Computed values

| Crystal | Symmetry | Case | measured | Theory | Remark | Result |
|---|---|---|---|---|---|---|
| rhombohedral MnY3K4S8 | R-3m | - | - | r²SCAN+rVV10 | - | magnetization M 0.25 μB/atom |
| orthorhombic AgCaF3 | Pnma | - | - | DFT (r2SCAN) | - | distance to the convex hull 69 meV/atom; atomization energy per atom 4.46 eV per atom; mass per unit volume 4.52 g cm⁻³ |
| tetragonal Mg2CaH6 | P4/mmm | - | - | DFT-PBEsol | - | Debye temperature from elastic constants 587.2 K |
| GeSbP | Pm | at 300 K | - | r²SCAN+rVV10 | - | cubic-to-harmonic force ratio in percent at classical thermal displacements 17; 4ph percentage of the scattering rate of heat-carrying modes 11; wave-like tunneling share of κL in percent 0.00 |
| monoclinic CaO2 | C2/c | hole transport | - | r²SCAN with spin–orbit coupling | - | S (900 K, doping 1e+18 cm⁻³) 871 μV/K; S (900 K, doping 1e+19 cm⁻³) 672 μV/K; S (900 K, doping 1e+20 cm⁻³) 474 μV/K; S (900 K, doping 1e+21 cm⁻³) 278 μV/K |
| monoclinic Ca3CuNi2P4O16 | C2/c | - | - | r²SCAN+U | - | E(VB) − E(VB−1) in the spin channel of the valence-band maximum 0.00 eV |
| Ta13W3 | Amm2 | neutral H interstitial, 32-atom cell | - | mBEEF | - | DOS near EF (about ±0.4 eV) 1.068 states/eV per atom |
| orthorhombic Zr3AlN(010) on monoclinic In2Si2O7(010) | - | - | - | r²SCAN+rVV10 | - | shortest distance across the interface 2.22 angstrom; interface dipole 0.55 eV |
| CdI2-type SiS2 | P-3m1 | -0.5% uniaxial strain along [11-20] | - | HSE06+BSE | - | binding energy E_bind of the lowest momentum-direct exciton 0.351 eV |
| monoclinic ZnSr2Ge3 | Cm | - | - | HSE03 | - | calculated electronic band gap 0.00 eV |
| orthorhombic Sn5O8 | Pca21 | - | - | r²SCAN+rVV10 | - | compression modulus 63 GPa |
| trigonal RuFeBaO6 | P312 | - | - | WC | doubtful: it includes the strain energy of another functional's geometry | formation energy from the elements -1.55 eV per atom |
| orthorhombic PtY2Si3 | Imm2 | - | - | DFT (r2SCAN) | - | average volume per atom 19.5 Å³/atom |
| orthorhombic MoAs2 | Cmc21 | - | MoAs2 (C2): volume = 16.77 Å³/atom (diffraction) | DFT (r2SCAN) | - | average volume per atom 17.1 Å³/atom |
| hexagonal GaBaAsO | P63mc | - | - | DFT (r2SCAN) | - | powder d_eff 1.72 pm/V; max. d_SHG (all polarizations parallel) 2.05 pm/V; Miller coefficient 0.006 pm/V |
| Ba11Sr3 | Immm | - | - | DFT (r2SCAN) | - | magnetization M 0.18 μB/atom |
| rhombohedral PuPb2AgO6 | R3 | - | - | DFT (r2SCAN) | - | E(VB) − E(VB−1) in the spin channel of the valence-band maximum 0.02 eV |
| trigonal Bi4InTe7 | P-3m1 | - | - | rVV10 | - | c33 44.91 GPa; c44 22.85 GPa; Poisson's ratio (Voigt–Reuss–Hill average) 0.304 |
| monoclinic MnOF | C2/m | at T = 300 K | - | r²SCAN+U | - | intragranular κ_lat along the a axis (grain size 100 nm) 4.1 W m⁻¹ K⁻¹; lattice thermal conductivity κL of an individual 100 nm crystallite along the b axis 13 W m⁻¹ K⁻¹; phonon thermal conductivity in the c direction inside one 100 nm grain 16 W m⁻¹ K⁻¹ |
| trigonal TeAsI | P3m1 | - | - | vdW-DF3-opt1 | - | formation energy from the elements -0.29 eV per atom |
| tetragonal Pt2BaAs | I-42d | uniaxial strain ∥ [110]: -1% | - | DFT (r2SCAN) | - | lowest optical-branch frequency at the BZ center (negative for an imaginary mode) 18.08 cm⁻¹ |
| triclinic Sn2ZnBaF8 | P-1 | - | - | r²SCAN+rVV10 | - | elastic stiffness constant C45 -0.8 GPa; elastic stiffness constant C46 -0.2 GPa; elastic stiffness constant C56 -2.9 GPa |
| tetragonal Ga3IrSc4 | P4/mmm | - | - | DFT (r2SCAN) | - | 4p-projected electron count per Ga site in the occupied bands 2.4; band center ε_4p − EF of occupied Ga states -2.71 eV |
| rhombohedral MoY6O12 | R-3 | Mn at the Mo position (MnMo) | - | r²SCAN with HSE06 band edges | - | no. of unpaired electrons for defect charge +1 2; no. of unpaired electrons for defect charge -2 3 |